{"compound": "AsBa2Bi2Sn2", "space_group": "C2/m, no. 12", "method": "r²SCAN+rVV10", "calculated band gap [eV]": 0.00}
{"compound": "Ba2In2O5", "space_group": "C2/m, no. 12", "method": "EV93", "calculated band gap [eV]": 2.24, "observed": "Ba2In2O5 (Ima2): optical gap 2.94 eV (at an unstated temperature, by diffuse reflectance spectroscopy, on a polycrystal)"}
{"compound": "InO6SbTi", "space_group": "P-31c, no. 163", "method": "hybrid DFT (HSE06)", "calculated band gap [eV]": 4.28}
{"compound": "GaIn5P4Sb2", "space_group": "Cm, no. 8", "system": "-0.8% biaxial strain in the (001) plane", "method": "hybrid DFT (HSE06)", "calculated band gap [eV]": 0.47}